First-principles data

1. UTeO6 [R-3]: DFT (r2SCAN) calculated least direct gap 2.02 eV
2. RhF4 [Fdd2]: DFT (r2SCAN) calculated least direct gap 0.38 eV
3. HgZnGeTe4 [I-4]: r²SCAN+rVV10 calculated least direct gap 0.56 eV
4. monazite-type lead selenate: hybrid DFT (HSE06) calculated least direct gap 5.07 eV; vs observed: band gap = 4.3 eV (powder, diffuse reflectance)
5. Re2BeSi3 [P3_112]: DFT (r2SCAN) calculated least direct gap 0.49 eV
6. BYF (BaY2F8) [C2/m]: hybrid DFT (HSE06) calculated least direct gap 9.58 eV
7. PbCu(OH)4 [Pc]: r²SCAN+rVV10 calculated least direct gap 2.22 eV
8. Na3Cu2SbO6 [C2/m]: hybrid DFT (HSE06) calculated least direct gap 3.96 eV
9. CuBeP [F-43m]: DFT (PBE) calculated least direct gap 1.64 eV
10. sulvanite-type copper tantalum telluride: r²SCAN+rVV10 calculated least direct gap 1.75 eV
11. lithium chlorite (LiClO2) [C2/m]: hybrid DFT (HSE06) calculated least direct gap 4.80 eV
12. lutetium oxyfluoride (LuOF) [F-43m]: hybrid DFT (HSE06) calculated least direct gap 7.46 eV
13. Sr5Pb3TeBr14 [Imm2]: HSE06+D3 calculated least direct gap 3.09 eV, density 5.56 g/cm³, energy above competing phases 32 meV/atom
14. PbBi2Se4 [R-3m]: hybrid DFT (HSE06) calculated least direct gap 0.90 eV; vs observed: band gap = 0.32 eV
15. Li5TiP3 [Imm2]: DFT (r2SCAN) calculated least direct gap 1.82 eV
16. Si3H3OBr7·H2O [P1], NM calculation: r²SCAN+D4 calculated least direct gap 4.55 eV
17. NaHTe [P2_1/m]: hybrid DFT (HSE06) calculated least direct gap 3.03 eV
18. scheelite-type potassium pertechnetate: hybrid DFT (HSE06) calculated least direct gap 4.72 eV
19. ordered Mg0.8Zn0.2S [R-3m]: hybrid DFT (HSE06) calculated least direct gap 3.37 eV
20. Ba2SiTeS3 [P2_1/m]: HSEsol calculated least direct gap 3.24 eV, calculated band gap with spin-orbit coupling 3.00 eV, density 4.28 g/cm³, energy above competing phases 19 meV/atom
21. Ba2GeS4 [Pnma]: r²SCANh calculated least direct gap 3.44 eV, density 4.11 g/cm³, energy above competing phases 18 meV/atom; vs observed: density = 4.15 g/cm³ (orthorhombic)
22. LuSc4N5 [R-3m]: hybrid DFT (HSE06) calculated least direct gap 1.86 eV
23. Ca2BeF6 [C2]: hybrid DFT (HSE06) calculated least direct gap 10.05 eV
24. calcium iodide (CaI2) [P-3m1]: hybrid DFT (HSE06) calculated least direct gap 5.23 eV